At the r2SCAN meta-GGA level, Zr10MoBi5 (space group #97) shows a reflectance (λ = 450 nm) of 46 %, a reflectance (λ = 550 nm) of 48 %, a reflectance (λ = 633 nm) of 51 % and a reflectance (λ = 650 nm) of 51 %.
According to r2SCAN meta-GGA, NaNbF6 (space group #148) has a Bader partial charge averaged over Na sites of 0.92 e, a Bader partial charge averaged over Nb sites of 3.18 e and a Bader partial charge averaged over F sites of -0.68 e.
At the r2SCAN meta-GGA level, BaGe(AsO4)2 (space group #12) shows a phonon contribution to the Helmholtz free energy (T = 50 K) of 75 meV/atom, a phonon contribution to the Helmholtz free energy (T = 100 K) of 73 meV/atom, a phonon contribution to the Helmholtz free energy (T = 200 K) of 63 meV/atom, a phonon contribution to the Helmholtz free energy (T = 298 K) of 47 meV/atom, a phonon contribution to the Helmholtz free energy (T = 600 K) of -39 meV/atom and a phonon contribution to the Helmholtz free energy (T = 1000 K) of -206 meV/atom.
At the r2SCAN meta-GGA level, TaFeRuZn (space group #216) shows a largest spin magnetic moment in an atom-centered sphere of 2.18 Bohr magnetons.
At the HSE06 hybrid DFT level, aluminum on the zinc site (Al_Zn) in LiNbO3-type ZnTiO3 (remark: further charges may be stable) shows a (+/0) charge transition level above the VBM of 3.65 eV and a (+/0) charge transition level below the CBM of 0.92 eV.
According to MACE-MPA-0+D3(BJ) (machine-learned potential), C20H17ClN2O4 (space group #1) (remark: doubtful: it relaxed to a cell whose proportions differ from the given one's by over 8%) has a cell volume per atom of 10.1 A^3/atom. In experiments on it, the volume is 10.29 Å³/atom (296 K, diffraction).
At the r2SCAN+rVV10 level, Zr2WO7 (space group #7) shows a cell volume per atom of 12.1 A^3/atom.
According to r2SCAN meta-GGA, LaGa3O6 (space group #62) has a computed smallest direct gap of 3.31 eV.